DFT results

## β-Ga2Se3 (space group Cc), Ce on Ga's site, site 4a at 0.03 0.25 0.5
r2SCAN with HSE06 band edges results
zero-phonon energy for electron capture at a centre of charge +1: 1.62 eV
reorganisation energy λ for electron capture by a centre of charge +1: 0.29 eV
⟨ħω⟩ (e⁻ capture, initial q = +1): 20 meV
lower bound on the Huang–Rhys factor S for electron capture in charge state +1: 14.1
classical barrier for nonradiative electron capture in the +1 charge state: 1.53 eV
luminescence band maximum for radiative capture of an electron by the defect with charge +1: 1.33 eV

## C6La2Y (space group C2/m)
r2SCAN results
occupation n_2p per C atom: 3.0
occupied C 2p band centre relative to E_F: -4.64 eV

## HgO4W (space group C2/c)
r2SCAN+U results
density ρ: 9.08 g cm⁻³
formation energy ΔE_cp relative to the most competing phases: 6 meV/atom
measured: density = 9.212 g/cm³ (monoclinic)

## HfN4Ti2Zr (space group P2/m)
r2SCAN results
reflectance at a wavelength of 450 nm: 44 %
reflectance at a wavelength of 550 nm: 77 %
reflectance at a wavelength of 633 nm: 86 %
reflectance at a wavelength of 650 nm: 87 %

## Ca12Co7FeO24 (space group P2)
r2SCAN+U results
heat of formation: -2.4 eV/atom

## Cu/BP(001) Schottky contact
r2SCAN with HSE06 band edges results
remark: this method failed a lab check: a barrier's change between two contacts on one III–V crystal; this method failed a lab check: a barrier's change between two nitrides or other such compounds on Si or Ge
n-type SBH: 1.17 eV
p-type SBH: 0.780 eV

## NbNiPdTe3 (space group P2_1/m)
r2SCAN+rVV10 results
magnitude of the Pd quadrupole coupling constant: 76.7 MHz
max. NQR freq. (Pd): 21.7 MHz
electric field gradient V_zz at Nb: -3.47 ×10²¹ V/m²
niobium electric field gradient (EFG) asymmetry parameter: 0.56
magnitude of the Nb quadrupole coupling constant: 26.8 MHz
max. NQR freq. (Nb): 4.36 MHz

## C2CdZr3 (space group P6_3/mmc)
SOGGA results
electronic density of states near the Fermi level (within about 0.4 eV): 0.483 states/eV per atom

## CuFe2HK2S4 (space group Aem2)
HSE06 results
computed minimum direct band gap: 2.55 eV

## 2H-CrS2
r2SCAN+rVV10 shifted to the HSE06 gap results
long-wavelength index of refraction: 4.07
ion-clamped dielectric constant: 16.5
real part of the complex refractive index at 589 nm: 4.58
double refraction at long wavelengths: 1.521
Δn(589 nm): 1.899
direct absorption edge (α = 1 μm⁻¹): 1.08 eV

## C2Ge2TaTi3 (space group Pmm2), -0.8% uniaxial strain along [001]
r2SCAN results
distance from Ta to its farthest first-shell neighbor: 2.233 Å
mean lateral strain ε_lat: 0.173 %

## Au(111) deposited on polar orthorhombic hafnia-structured HfO2(210)
r2SCAN+rVV10 results
remark: this method failed a lab check: a work of adhesion's change between two substrates
interfacial work of separation: 0.950 J m-2
work of adhesion W_ad (at most 2γ_metal): 0.948 J m-2
contact angle θ: 103 degrees

## CS14 (space group R-3m)
r2SCAN+rVV10 results
average volume per atom: 25 A^3/atom
measured: volume = 25.30 Å³/atom (diffraction)

## Bi2MgS4 (space group Pnma)
r2SCAN results
G: 16 GPa
Young's modulus E: 43 GPa

## C4H6FeO6 (space group P2_12_12_1)
r2SCAN+U+rVV10 results
heat of formation: -0.9 eV/atom

## Ca4MnO5 (space group I4/m)
r2SCAN+U results
mean sound velocity (Debye average): 5.10 km s⁻¹
max. P-wave velocity V_P over all directions: 7.91 km s⁻¹
min. single-crystal sound speed (all directions): 4.47 km s⁻¹
Z_ac (polycrystalline): 29.1 MRayl
amorphous limit of the lattice thermal conductivity at 300 K from the Cahill model: 1.31 W m-1 K-1